1. hexagonal EuMgRh (#189): DFT-r2SCAN site moments (Eu) 6.72 μB
2. CsCuNiF5 (Imma): r2SCAN+U site moments (Cu) -0.73 μB, site moments (Ni) 1.74 μB
3. Sc6NpO12 (R-3): r2SCAN+U site moments (Np) 1.04 μB
4. monoclinic Fe2Co8Rh (#12): DFT-r2SCAN site moments (Fe) 2.92 μB, site moments (Rh) 0.87 μB
5. trigonal Nb3Fe8Ir (#156): DFT-r2SCAN site moments (Ir) 0.56 μB
6. Sr2FeO4 (I4/mmm): r2SCAN+U site moments (Fe) 3.48 μB; vs observed: ordered moment = 3.5 μB (for Fe, the largest in a cycloid that falls to 1.9 μB, at 1.8 K, by neutron diffraction, on a powder)
7. monoclinic Cs2LiMnCl6 (#12): r2SCAN+U+rVV10 site moments (Mn) 3.77 μB
8. cubic V6AuSi (#200): DFT-r2SCAN site moments (V) 0.38 μB, site moments (Au) 0.10 μB
9. hexagonal YMn3Ge2 (#194): DFT-r2SCAN site moments (Y) -0.08 μB, site moments (Ge) -0.08 μB
10. tetragonal YCr4C4 (#87): DFT-r2SCAN site moments (Cr) 0.86 μB, site moments (C) -0.12 μB
11. monoclinic CuNiCoO4 (#12): r2SCAN+U site moments (Cu) 0.61 μB, site moments (Ni) -1.15 μB
12. K3AmSb2O6 (P-3m1): DFT-r2SCAN site moments (Am) 5.40 μB
13. RuBr2Cl (Amm2): r2SCAN+rVV10 site moments (Ru) 0.22 μB
14. Ni2IrCu (Cmmm): DFT-r2SCAN site moments (Ni) 0.51 μB, site moments (Ir) 0.33 μB, site moments (Cu) 0.04 μB
15. Fe2NiGa (F-43m): DFT-r2SCAN site moments (Ni) 0.55 μB, site moments (Ga) -0.06 μB
16. C15 UIr2: DFT-r2SCAN site moments (U) 2.08 μB, site moments (Ir) -0.17 μB
17. cubic Sc6CBi2 (#225): DFT-r2SCAN site moments (Sc) 0.33 μB, site moments (C) -0.11 μB, site moments (Bi) -0.05 μB
18. tetragonal VNi14Ga (#123): DFT-r2SCAN site moments (V) -0.67 μB
19. tetragonal NiPdPt6 (#123): DFT-r2SCAN site moments (Ni) 1.11 μB, site moments (Pd) 0.17 μB
20. rhombohedral Y3Mg2TiS8 (#166): DFT-r2SCAN site moments (Ti) 0.81 μB
21. trigonal K3NaZn2F9 (#164): DFT-r2SCAN site moments (Zn) 0.17 μB
22. rhombohedral Hf2CrCo3 (#166): DFT-r2SCAN site moments (Hf) -0.29 μB, site moments (Cr) 2.22 μB, site moments (Co) 1.41 μB
23. monoclinic Rb2Cr3MoF12 (#12): r2SCAN+U site moments (Mo) -1.69 μB
24. monoclinic Tl2CaIrO6 (#14): DFT-r2SCAN site moments (Ir) 0.54 μB
25. monoclinic Sr3CaCu (#11): DFT-r2SCAN site moments (Ca) 0.10 μB
26. tetragonal Ba2SrMg (#123): DFT-r2SCAN site moments (Mg) 0.11 μB
27. monoclinic V(BF4)2 (#12): r2SCAN+U+rVV10 site moments (V) 2.30 μB
28. tetragonal Fe2TiIn (#123): DFT-r2SCAN site moments (Fe) 2.68 μB, site moments (Ti) -1.10 μB, site moments (In) -0.06 μB
29. hexagonal MgMnAl9 (#194): DFT-r2SCAN site moments (Mg) 0.04 μB, site moments (Mn) 1.87 μB
30. orthorhombic NbCrP (#62): DFT-r2SCAN site moments (Nb) -0.08 μB, site moments (Cr) 1.78 μB, site moments (P) -0.03 μB
31. orthorhombic Na2NpCl5 (#63): r2SCAN+U site moments (Np) 3.67 μB
32. monoclinic Ce2W3O12 (#15): r2SCAN+U site moments (Ce) 0.94 μB